We ran rev-vdW-DF2 on BN (P-6m2) (-1.5% biaxial strain in the (0001) plane) and found that its lattice constant a is 2.474 Å, its lattice constant c is 6.489 Å, its density is 2.396 g/cm³, its mean distance to the nearest neighbour is 1.428 Å, its shortest distance from B to its first shell of neighbours is 1.428 Å and its longest distance from B to its first shell of neighbours is 1.428 Å. In experiments on unstrained BN (cubic (c-BN), F-43m), the density is 3.49 g/cm³. In experiments on unstrained BN (α, hexagonal, P-6m2), a = 2.504, c = 6.661 Å.

We ran DFT (LDA) on ordered Sc<sub>0.25</sub>In<sub>0.5</sub>Al<sub>0.25</sub>N (Cmmm) and found that its lowest optical phonon at the zone centre (negative if imaginary) is 110.0 cm⁻¹.

We ran DFT (r2SCAN) on Li9Y (R-3m) (no spin) and found that its density is 1.08 g/cm³, its cohesive energy is 1.77 eV/atom and its states at Fermi level is 0.536 per eV per atom.

When K<sub>2</sub>SnGe<sub>2</sub>O<sub>7</sub> (C2/c) (gap: HSE06, wavelength: 589, thickness: 500) is calculated with r2SCAN with independent particles and HSE06's gap, the spread of the onset of absorption between polarisations is 0.53 eV, the absorption coefficient at 589 nm is 0.00 per μm, the electronic permittivity by independent particles is 3.02 and the Abbe number is 44.6.

When Nb<sub>2</sub>TaRu<sub>3</sub> (P4/mmm) is calculated with DFT (r2SCAN), the lowest optical phonon at the zone centre (negative if imaginary) is -109.9 cm⁻¹.

When LiRaCl<sub>3</sub> (R-3c) is calculated with DFT (r2SCAN), the density is 4.62 g/cm³, the energy above competing phases is 14 meV/atom and the cohesive energy is 3.94 eV/atom.

We ran r2SCAN+rVV10 on Mg2IrH3 (Cmc21) and found that its density is 5.98 g/cm³, its energy above competing phases is -5 meV/atom and its cohesive energy is 3.47 eV/atom.

We ran DFT (r2SCAN) on Zn<sub>3</sub>Se<sub>3</sub>·8H<sub>2</sub>O (P2<sub>1</sub>) and found that its net moment is 0.00 μB per atom.

When MnNbBr<sub>6</sub> (P312) (u: 4.5, double counting: following, kelvin: 600) is calculated with PBEsol+DMFT at 600 K with U = 4.5 eV, the magnetic ions' share of the states at the poorer edge of the gap by DMFT, taken as 0 if there is no gap or a wide band sets it is 0.0 %.

We ran DFT-PBE on K<sub>2</sub>PtF<sub>6</sub> (P-3m1) and found that its energy of formation is -2.15 eV per atom. As measured, K2PtF6 (P-3m1) has a formation enthalpy of -2055 kJ/mol, or -2.367 eV per atom (at 298 K, by solution calorimetry).

When LiMgGa (P-62m) is calculated with DFT-PBEsol, the net moment is 0.00 μB per atom.

When AgPaF<sub>6</sub> (P4<sub>2</sub>/m) is calculated with DFT (r2SCAN), the volume is 14.9 Å³ per atom.